* intermetallic ScMg<sub>2</sub>Al (Pmmm): r²SCAN, Reuss's bound at 300 K Reuss bulk modulus at 300 K by r2SCAN 55.4 GPa
* β-Cu<sub>2</sub>V<sub>2</sub>O<sub>7</sub>: r²SCAN, Reuss's bound at 300 K Reuss bulk modulus at 300 K by r2SCAN 66.0 GPa; vs measured: bulk modulus 53.9 GPa (single crystal, single-crystal X-ray diffraction in helium)
* intermetallic PaFeAl<sub>2</sub> (Cmcm): r²SCAN, Reuss's bound at 300 K Reuss bulk modulus at 300 K by r2SCAN 106.5 GPa